[r²SCAN+U] Ba2CoO3 (space group C2/m): theoretical density = 5.99 g/cm³
[r2SCAN meta-GGA] Zr2MoP2 (space group P4/mbm): formation energy from the elements = -1.1 eV atom⁻¹
[r2SCAN meta-GGA] CuBO2 (space group I-42d): formation energy from the elements = -1.6 eV atom⁻¹
[HSE06 hybrid DFT] RbNdSe2 (space group R-3m) (remark: 4f levels left out): calculated electronic band gap = 2.6 eV
[GGA-PBEsol] CaNi2Si2 (space group I4/mmm): bulk modulus B = 115 GPa
[DD-r²SCANH with spin-orbit coupling] Ba2CaWO6 (space group I4/m): calculated electronic band gap = 5.3 eV; vs experiment: band gap 3.6 eV (powder, diffuse reflectance)
[r2SCAN meta-GGA] NaNO2 (space group Imm2): net magnetization = 0.0 μB/atom
[r²SCAN+rVV10] LiCe2N3(101) slab (space group Immm): surface formation energy = 0.9 J/m2
[HSE06 hybrid DFT] Na2TiSi2O7·2H2O (space group C2): calculated lowest direct bandgap = 5.52 eV
[MACE-MPA-0 (machine-learned potential)] TaWTiRu (space group F-43m): lowest Γ-point phonon frequency excluding acoustic modes (imaginary reported as negative) = 129.2 cm-1
[HSE06 hybrid DFT] SrCaCdSb2 (space group Cmc21): formation energy from the elements = -1.0 eV atom⁻¹
[r²SCAN+rVV10] Sc4O4SeS (space group Pmmn): theoretical density = 4.27 g/cm³, decomposition energy (negative if stable) = 5 meV/atom, atomization energy per atom = 6.74 eV atom⁻¹
[r²SCAN+U] Be4Al5Mo3O16 (space group Pm): maximum local magnetic moment = 1.75 μB, saturation magnetisation μ_0M_s = 0.14 T, min(E_non-FM) − EFM = -14 meV per magnetic atom
[GGA-PBEsol] maldonite (Au2Bi), under an applied pressure of 6 GPa: polycrystalline Poisson's ratio ν (Hill average) = 0.390, longitudinal wave speed cL in a polycrystal = 3.488 km s⁻¹, shear sound speed (polycrystalline) = 1.483 km s⁻¹, Debye temperature ΘD from the average sound velocity = 183.9 K; vs experiment: Au2Bi (cubic Laves phase, Fd-3m) at ambient pressure: Debye temperature 153 K (single crystal, calorimetric, low-temperature heat capacity)
[r2SCAN meta-GGA] WAlN2 (space group P3m1): in-plane ρλ product = 16.09 10⁻¹⁶ Ω m², (ρλ)_c = 7.791 10⁻¹⁶ Ω m²
[r²SCAN with the coupling to phonons] ZrSiS (space group P4/nmm): γ (r2SCAN) = 0.88 mJ/(mol K²)
[r2SCAN meta-GGA] LaNi2Si2 (space group I4/mmm): DOS within ~0.2 eV of EF = 0.712 states/eV per atom, direction-averaged ωp = 4.621 eV, Drude ħω_p (ab-plane component) = 4.348 eV, intraband plasma energy for polarisation parallel to the c axis = 5.123 eV, directionally averaged resistivity–mean free path product = 11.86 10⁻¹⁶ Ω m², in-plane ρλ product = 12.48 10⁻¹⁶ Ω m²
[vdW-DF-cx] ThBi3Te (space group P4/nmm): theoretical density = 10.30 g/cm³, decomposition energy (negative if stable) = 83 meV/atom, electronic DOS g(EF) = 0.61 per eV per atom
[GFN1-xTB (tight binding)] CSi3 (space group R3m) (remark: doubtful: it relaxed to a cell whose proportions differ from the given one's by over 8%): atomic volume = 16 A^3/atom
[HSE06 hybrid DFT] BaY2F8 (space group C2/m): atomic volume = 14 A^3/atom
[r²SCAN+rVV10] BaGaSi (space group P63/mmc): theoretical density = 4.94 g/cm³, decomposition energy (negative if stable) = -14 meV/atom, atomization energy per atom = 3.94 eV atom⁻¹, electronic DOS g(EF) = 0.40 per eV per atom
[HSE06 hybrid DFT] LuBiCl6 (space group R-3): calculated lowest direct bandgap = 4.77 eV
[GLLB-SC] InAlP2 (space group Pmn21), (100) surface, 8.0 Å film: calculated electronic band gap = 3.4 eV; vs experiment: In0.5Al0.5P (zincblende random alloy, F-43m): smallest direct gap 2.6 eV (film, low-temperature optical absorption)
[GGA-PBEsol] Ni6Be5Si4 (space group P-3m1): theoretical density = 5.28 g/cm³, electronic DOS g(EF) = 0.25 per eV per atom
[r²SCAN+rVV10] CsBeCl3 (space group Pm-3m): formation energy from the elements = -1.7 eV atom⁻¹
[r2SCAN meta-GGA] witherite (BaCO3): theoretical density = 4.29 g/cm³, decomposition energy (negative if stable) = -391 meV/atom, atomization energy per atom = 6.09 eV atom⁻¹; vs experiment: density 4.275 g/cm³ (witherite, given as specific gravity)
[r2SCAN meta-GGA] Li7Pb2 (space group P-3m1): highest zone-centre vibrational wavenumber excluding the longitudinal-optical (LO) shift = 351 cm-1, min. optical phonon freq. = 45 cm-1, rms vibrational wavenumber = 251 cm-1
[PET-OMat-S (machine-learned potential)] HfZrAl3C4 (space group P-6m2): atomic volume = 12 A^3/atom
[r2SCAN meta-GGA] Cs2Li4Te2Se (space group I4/mmm): atomic volume = 29 A^3/atom
[PET-OMAD-S (machine-learned potential)] rutile GeO2, (100) plane strained biaxially by +1.5%: atomic volume = 10 A^3/atom; vs experiment: unstrained GeO2 (P42/mnm): volume 9.20 Å³/atom (diffraction)
[HSE06 hybrid DFT] Ba3Ag3Sb2As (space group R32): calculated lowest direct bandgap = 1.09 eV
[r2SCAN meta-GGA] Ba7Mn16P16 (space group C2/m): calculated electronic band gap = 0.0 eV